At the rev-vdW-DF2 level, triclinic WTiMo2Te8 (P1) shows a DOS near EF (about ±0.4 eV) of 0.471 states/eV per atom.

At the DFT-r2SCAN level, SrNiCuIn (R3m) shows an energy width ΔE of the hyperbolic window of 0.00 eV and an interband ε2 averaged over 800–2500 nm of 12.

At the DFT-r2SCAN level, Cs2HfSe3 (Cmcm) shows a calculated energy gap of 1.98 eV.

At the r²SCAN+rVV10 level, InSe(0001) (P-6m2) on CaMg2N2(0001) shows an ideal work of separation of 0.41 J/m2, a closest atomic contact across the interface of 2.95 Å and an interface dipole of 1.12 eV.

According to DFT-r2SCAN, monoclinic Sn3SeTe2 (C2/c) (-1.6% (001) biaxial strain) has an E_strained − E_unstrained of 3.262 meV/atom and a mean in-plane stress σ∥ (positive = tensile) of -1.016 GPa.

At the r²SCAN+rVV10 level, Ta3WS8 (Cm) shows an interlayer slip barrier per unit area of 1.71 meV/Å² and an interlayer slip barrier (harder-to-shear interface if there are two) of 1.71 meV/Å².

At the DFT-r2SCAN level, monoclinic MgCd2HgS4 (Pm) (-1.2% [001] uniaxial strain) (remark: without LO-TO splitting) shows a highest Γ-point phonon frequency of 340 cm⁻¹.

According to r²SCAN+rVV10, Ba2Cu2UTe5 (C2/m) has a Cu quadrupolar coupling constant CQ (absolute value) of 8.16 MHz and a Cu NQR frequency ν_NQR (highest line) of 4.09 MHz.

At the r²SCAN+rVV10 level, hexagonal Pt3Se2 (P-62m) shows a formation energy per atom of -0.06 eV per atom.

At the DFT-r2SCAN level, orthorhombic Ta3Pd2Pt2 (Cmmm) shows an optical dielectric constant (real part, 633 nm) of -5.6 and an Im(ε) at 633 nm of 25.

At the r²SCAN+rVV10 level, Pm-3m CoGa(110) on F-43m BP(110) (remark: this method failed a lab check: work of separation) shows an ideal work of separation of 2.10 J/m2.

According to DFT-r2SCAN, orthorhombic Ba2Pd3P3 (Immm) has a formation energy per atom of -0.94 eV per atom.

At the DFT-r2SCAN level, tetragonal YBi2O4Te (P4/mmm) shows an average Bader volume of Y of 12.0 Å³, an average Bader volume of Bi of 21.2 Å³, an average Bader volume of O of 13.4 Å³ and an average Bader volume of Te of 42.7 Å³.

According to DFT-PBEsol, hexagonal chromous sulfide (P63/mmc) (remark: not the ground state) has a longitudinal sound velocity vl (polycrystalline) of 6.097 km s⁻¹, a polycrystalline transverse sound velocity of 3.819 km s⁻¹ and a θD from the mean sound velocity of 527.1 K.

At the r²SCAN+U level, BaSm2NiO5 (Immm) (at 300 K) shows a heat-carrier mean free path (median) of 6.8 nm, a median vg of heat-carrying phonons of 2.4 km s⁻¹ and a thermal-conductivity-weighted median phonon lifetime of 3.0 ps.

According to DFT-r2SCAN, the orthorhombic PbCdSnTe3 (010) surface (Imm2) (6.3 Å thick layer) has a surface ionization energy of 4.41 eV.

At the G₀W₀@r²SCAN level, ZrTaC2 (R-3m) shows a G0W0 quasiparticle lifetime of electrons 2 eV above the Fermi level of 10.5 fs, a G0W0 electron inelastic scattering length at 2 eV of 7.9 nm, a G0W0 electron inelastic scattering length at 5 eV of 1.3 nm, a hot-hole lifetime at 2 eV (G0W0) of 16.9 fs and a hot-hole inelastic mean free path λh at 2 eV from one-shot GW of 12.5 nm.

According to DFT-r2SCAN, triclinic AgPd(IO3)3 (P-1) has a Bader partial charge averaged over Ag sites of 0.75 e, a Bader partial charge averaged over Pd sites of 0.98 e, a Bader partial charge averaged over I sites of 2.66 e and a Bader partial charge averaged over O sites of -1.08 e.

Experimentally, C5H12ClN (P21/c) has a volume of 9.21 Å³/atom (173 K, diffraction). At the r²SCAN+rVV10 level, monoclinic C5H12ClN (P21/c) shows a V/N of 8.7 A^3/atom.

According to r²SCAN + SOC, conduction electrons in triclinic CuC2NH2Br (P-1) (remark: The undoped crystal's own electrons and holes change the coefficient by 10 μV/K or more up to 10¹⁹ per cm³ at 900 K, and the second set's often at heavier doping and lower temperature too. Those values hang on the gap, and on giving electrons and holes the same relaxation time. r2SCAN usually makes a gap too narrow. HSE06 gives these bands a gap of 2.04 eV) has a maximum S²σ/τ at 300 K of 10 ×10¹⁰ W/(m K² s), a maximum S²σ/τ at 600 K of 14 ×10¹⁰ W/(m K² s) and a maximum S²σ/τ at 900 K of 14 ×10¹⁰ W/(m K² s).

According to DFT-r2SCAN, a random solid solution of Zr0.233Y0.767Si (Cmcm) has a formation energy per atom of -0.88 eV per atom.

At the DFT-HSE06 level, triclinic IrTe8I5 (P-1) shows a calculated energy gap of 1.36 eV.

At the DFT-r2SCAN level, urusovite (CuAlO(AsO4)) shows an rms vibrational amplitude of copper along a single axis at T = 298 K of 0.086 Å, an rms vibrational amplitude of aluminum along a single axis at T = 298 K of 0.075 Å, an rms vibrational amplitude of arsenic along a single axis at T = 298 K of 0.074 Å and an rms vibrational amplitude of oxygen along a single axis at T = 298 K of 0.096 Å.

According to DFT-r2SCAN, SrAgAu2Al2 (P-3m1) has a modulus of elasticity in shear of 37.6 GPa, a modulus of elasticity of 96.6 GPa, a lateral contraction ratio ν of 0.29, a density of 8.41 g/cm3, a hydrostatic bulk modulus of 72.3 GPa and a universal anisotropy factor AU of 0.30.

According to DFT-r2SCAN, CaAgAu2 (Cmcm) has an imaginary part of the dielectric constant due to interband transitions at 0.5 eV of 42, an imaginary part of the dielectric constant due to interband transitions at 0.75 eV of 39, an imaginary part of the dielectric constant due to interband transitions at 1 eV of 46, an imaginary part of the dielectric constant due to interband transitions at 1.25 eV of 35, an imaginary part of the dielectric constant due to interband transitions at 1.5 eV of 21 and an imaginary part of the dielectric constant due to interband transitions at 2 eV of 10.

Experiment gives TiFe2Al (phase not stated) a saturation moment per atom of 0.0275 μB (4.2 K). At the DFT-HSE06 level, TiFe2Al (P4/mmm) (remark: doubtful) shows a net magnetic moment μ of 0.69 Bohr magnetons per atom.

According to DFT-r2SCAN, amorphous Al67B17Ge16 oxide (remark: a learned potential made the glass) has a zero-frequency dielectric constant of 8.343.

According to optB88-vdW, neutral antisite scandium on the magnesium sublattice in tetragonal MgSc2Ru4Al (P4/mmm) (32-atom supercell, elemental reference states) (remark: doubtful: it includes the strain energy of another functional's geometry) has a formation energy E_f of -1.48 eV.

At the DFT-r2SCAN level, triclinic Ni2RhPt8 (P-1) shows a nickel 3d density of states at the Fermi energy per eV per nickel atom of 0.98, a rhodium 4d density of states at the Fermi energy per eV per rhodium atom of 1.59 and a platinum 5d density of states at the Fermi energy per eV per platinum atom of 0.98.

According to DFT-HSE06, orthorhombic Cu2PdSi (Cmcm) has a calculated energy gap of 0.00 eV.

According to DFT-r2SCAN, ScPd6Ag (P4/mmm) has a σ_abs/V for a small spherical nanoparticle in water at λ = 400–700 nm of 13 μm²/μm³ and a σ_abs/V for a small spherical nanoparticle in water at λ = 700–1350 nm of 6.2 μm²/μm³.

According to DFT-r2SCAN, LaAl (Cmcm) has a Drude plasma energy of 2.5 eV, an RMS Fermi speed of 0.45 ×10⁶ m/s, an electron–phonon coupling-weighted log-average phonon energy ħω_log of 12 meV, a coupling-weighted RMS phonon energy of 16 meV, a λ⟨(ħω)²⟩ of 61 meV² and a phonon energy at which the cumulative electron-phonon coupling λ(ω) reaches half its total of 11 meV.